Calculated properties

With r2SCAN+D3(BJ), we obtain for AgGaS2 (R3m) an atomic volume of 18.7 Å³/atom. In experiments on AgGaS2 (I-42d), the volume is 21.30 Å³/atom (diffraction).
Calculations on Gd<sub>2</sub>Mo<sub>2</sub>O<sub>7</sub> (I4<sub>1</sub>/a) with r2SCAN+U yield an atomic volume of 12.7 Å³/atom.